DFT results

compound; space group; system; method; LDA equilibrium volume [Å³ per atom]; LDA-calculated formation enthalpy ΔHf at 0 K [eV/atom]; measured
Zn3Ta; Pm-3m; compare: unasked; LDA; 14.00; -0.109; -
Na3AsF6; C2/m; compare: mixture; LDA; 13.16; -2.636; -
SnCu2Tl2S4; Ibam; compare: mixture; LDA; 21.00; -0.311; volume 22.58 Å³/atom (175 K, diffraction)
anti-bixbyite Be3P2; -; compare: elements; LDA; 12.67; -0.249; -